First-principles data

According to r²SCAN, the (010) surface of RhCuGa2 (space group Cmme) (ending in RhGa over CuGa) has a work function of 4.62 eV. According to r²SCAN, Mg₂Pd₉Ag (space group No. 123) has a volume of 15.2 Å³/atom. According to r2SCAN+rVV10, K₂C₆O₄Br₂·2H₂O (space group No. 14) has a mean Bader basin volume (K) of 19.7 Å³, a mean Bader basin volume (H) of 1.8 Å³, a mean Bader basin volume (C) of 7.9 Å³, a mean Bader basin volume (O) of 17.0 Å³ and a mean Bader basin volume (Br) of 30.9 Å³. At the r2SCAN+U level, dolomite-type MnSn(BO₃)₂ (temperature: 300 K) shows a lattice thermal conductivity of 11 W/(m K), an isotopically pure lattice thermal conductivity of 11 W/(m K), a lattice thermal conductivity in 100 nm grains of 6.8 W/(m K), a lattice thermal diffusivity of 4.2 mm²/s, an isochoric heat capacity of 2.58 MJ/(m³ K) and a heat capacity weighted anharmonic linewidth percent of frequency of 1.2. At the GFN1-xTB (tight binding) level, MoSi₃C₄ (space group No. 42) (Amm2 configuration) shows a volume of 12.1 Å³/atom. According to HISS, manganese aluminum (MnAl) (space group No. 221) has a density of states within about 0.4 eV of the Fermi level of 0.291 states/eV per atom, a spin polarisation near the Fermi level of -52.07 % and a largest spin moment on one atom of 4.056 μB. In the lab, MnAl (τ, P4/mmm) shows an ordered moment of 1.94 μB (for Mn). At the r2SCAN+rVV10 level, Rb5Te2Cl2 (space group Cmce) shows a magnetisation of 0.033 T. According to HSE, RhPd₁₄In (space group No. 38) has a computed band gap of 0.00 eV. According to r²SCAN, HfRh₃ (space group No. 221) has a shear modulus of 126 GPa, a Young's modulus of 321 GPa, a Poisson ratio of 0.28, a density of 13.5 g/cm³, a hydrostatic bulk modulus of 240 GPa and a universal anisotropy index of 0.47. At the r2SCAN+rVV10 level, Er₅Sb₃ (space group No. 193) shows a mean on site force constant (Er) of 104 N/m and a mean on site force constant (Sb) of 120 N/m. At the r2SCAN+rVV10 level, La₂PdAgSb₄ (space group No. 115) shows a resistivity times mean free path along worst axis of 38.0 ×10⁻¹⁶ Ω m². According to HSE06 + spin-orbit coupling, AgCuGa₂Te₂Se₂ (space group No. 5) has a undoped Seebeck coefficient (600 K) of -590 μV/K and a undoped Seebeck coefficient (900 K) of -398 μV/K. According to BLYP, rock-salt EuSe (space group Fm-3m) (remark: the same as its TO mode, since it is a metal in this method) has a LO phonon at Γ of 114 cm⁻¹. In experiments on EuSe (Fm-3m), the zone-centre LO phonon is 176 cm⁻¹ (cubic, 4.2 K, Raman scattering). At the r2SCAN+rVV10 level, CuTe₃ (space group No. 166) shows a states at the Fermi level of 0.49 per eV per atom. At the r²SCAN level, double perovskite NaNd₂IrO₆ (temperature: 600 K) shows a frequency below which heat is carried in 100 nm grains (50%) of 57 cm-1 and a frequency below which heat is carried in 100 nm grains (90%) of 312 cm-1. According to PET-OMAD-S (machine-learned potential), Ba₂MgCa (space group No. 44) has a volume of 40.5 Å³/atom. At the r2SCAN+rVV10 level, SrMg₂Bi₂(0001)/Rb₂SnCl₆(111) shows a work of separation of 0.616 J/m², a shortest distance across of 2.28 Å and an interface dipole of -1.31 eV. At the r²SCAN level, NiGe on ZnS(110) shows an interface energy of 1.38 J/m². According to vdW-DF-C09, V_Al[0] in FeAlF₆ (space group No. 148) (supercell of 32 atoms) has a computed widest gap near the Fermi level of 1.129 eV and a computed gap between filled and empty levels of 1.129 eV. According to r²SCAN, Ba2Zn2B6O13 (space group P-1) has an elastic constant (C24) of -15.8 GPa, an elastic constant (C25) of 3.7 GPa, an elastic constant (C26) of 8.1 GPa, an elastic constant (C34) of 2.8 GPa, an elastic constant (C35) of 15.9 GPa and an elastic constant (C36) of 0.4 GPa. At the GGA-PBEsol level, Li₂AgAsSeS₃ (space group No. 8) shows a computed smallest direct gap of 1.340 eV. At the r²SCAN level, α-trisilicon tetranitride(31̄2̄1) surface (remark: may be polar) shows a surface energy of 3.04 J/m2. Measurements on Si3N4 (phase not stated) find a mean surface energy of 1.8 J/m² (powder, clean, not oxidised). At the revTPSS level, barium zinc fluoride (BaZnF₄) (space group No. 36) shows a volume of 15.2 Å³/atom. As measured, it has a volume of 14.79 Å³/atom (50 K, diffraction). According to r²SCAN, Zr4Pt2O (space group I4/mmm) has a volume of 18.6 Å³/atom.